Simulation summary

## barium indium selenide (BaIn2Se4) (space group Fddd), Tm_In, 32h site at (0.09, 0.3, 0.25)
r2SCAN+rVV10 with HSE06 band edges results
remark: 4f levels left out
(0/2−) defect level above the top of the valence band: 2.58 eV
(0/2−) defect level below the bottom of the conduction band: 0.09 eV

## Ga2SnTe (space group I-42d)
PET-OMat-S (machine-learned potential) results
volume: 31.4 Å³/atom

## P63mc AlN(11-20) on Fm-3m Pt(111)
r2SCAN+rVV10 results
remark: this method missed its lab check
cross-plane DC dielectric constant of the film: 7.86

## RbAuNpSe3 (space group Cmcm)
r2SCAN+rVV10 shifted to the HSE06 gap results
n(0): 2.68
ion-clamped dielectric constant: 7.21
optical constant n at 589 nm: 2.91
long-wavelength Δn: 0.450
589 nm birefringence: 0.849
photon energy hν at the 1 per micron onset of direct absorption: 1.72 eV

## tetragonal CdSnAs2 (110)/SiO2 (100) (P4_12_12) interface
r2SCAN+rVV10 with HSE06 band edges results
valence band discontinuity ΔEv (positive if higher in CdSnAs2): 3.30 eV
conduction band discontinuity ΔEc (positive if higher in CdSnAs2): -4.07 eV

## intermetallic Sc2PtPd (space group Fm-3m)
SG4 results
remark: without LO-TO splitting
highest optical phonon frequency at Γ: 254 cm-1

## gold tin telluride (AuSn3Te4) (space group R3m), C_i^×, supercell size: 32 atoms, reference: pure elements
HSE06 results
remark: doubtful: it includes the strain energy of another functional's geometry
formation enthalpy: 4.43 eV

## intermetallic CaYCuAu (space group Amm2)
r²SCAN results
imaginary part of the dielectric constant due to interband transitions at 0.5 eV: 79
imaginary part of the dielectric constant due to interband transitions at 0.75 eV: 63
imaginary part of the dielectric constant due to interband transitions at 1 eV: 39
imaginary part of the dielectric constant due to interband transitions at 1.25 eV: 29
imaginary part of the dielectric constant due to interband transitions at 1.5 eV: 19
imaginary part of the dielectric constant due to interband transitions at 2 eV: 9.5

## intermetallic LaY4Al2, (11-20)-cut slab, thickness ≈ 8 Å, indices referred to the ordered cell, In substituted for the outermost Al
GGA-PBEsol results
average distance from each atom to its closest neighbor: 3.092 Å
thickness d from the bottommost to the topmost atom: 5.683 Å
nearest-neighbor distance between a substituted site and the rest of the film: 3.052 Å

## AlSr3O4F (space group I4/mcm), (112) face, half a plane of Sr4O2 termination above 2 O, from the bulk band edges
HSE06 results
surface IP: 3.64 eV

## Li2GeO3 (space group C2/m)
r²SCAN results
n-type DOS effective mass: 0.52 m_0
conduction-band effective DOS at room temperature: 9.5e+18 cm⁻³
ΔE to next CB: 2.18 eV
hole mass: 2.2 m_0
hole DOS mass mdh: 3.1 m_0
Nv at room temperature: 1.4e+20 cm⁻³

## silver sulfide (Ag2S3) (space group Fdd2), holes in the valence band
r2SCAN + SOC results
remark: The undoped crystal's own electrons and holes change the coefficient by 10 μV/K or more up to 10¹⁸ per cm³ at 900 K, and the second set's often at heavier doping and lower temperature too. Those values hang on the gap, and on giving electrons and holes the same relaxation time. r2SCAN usually makes a gap too narrow. HSE06 gives these bands a gap of 1.71 eV
absolute Seebeck coefficient S(T = 300 K) at doping level N = 1e+18 cm⁻³: 430 μV K⁻¹
absolute Seebeck coefficient S(T = 300 K) at doping level N = 1e+19 cm⁻³: 237 μV K⁻¹
absolute Seebeck coefficient S(T = 300 K) at doping level N = 1e+20 cm⁻³: 83 μV K⁻¹

## ordered Hf0.5Zr0.5O2 (space group Pc), (Sc_Hf–Sc_Hf) defect complex, alloy in an ordered configuration
r²SCAN results
(0/2−) defect level above the top of the valence band: 0.48 eV

## Zr2TiZnN (space group P4/mmm)
r²SCAN results
unscreened Drude plasma energy: 3.06 eV
energy of the lowest-lying plasmon: 16.04 eV
absorptance averaged over the solar spectrum in the opaque limit: 48 %
luminous transmittance T_lum for a 10 nm thin film: 22 %
spectral extent of optical hyperbolicity: 0.00 eV
average interband ε₂ between 800 and 2500 nm: 25

## TlLuGeTe3 (space group P21/m)
r2SCAN+rVV10 results
mean atoms-in-molecules (AIM) charge on Tl: 0.51 e
mean atoms-in-molecules (AIM) charge on Lu: 1.79 e
mean atoms-in-molecules (AIM) charge on Ge: 0.32 e
mean atoms-in-molecules (AIM) charge on Te: -0.88 e

## zirconium tungstate (space group P-3m1)
rev-vdW-DF2 results
calculated Eg: 3.49 eV
expt.: ZrW2O8 (P213): band gap 4.0 eV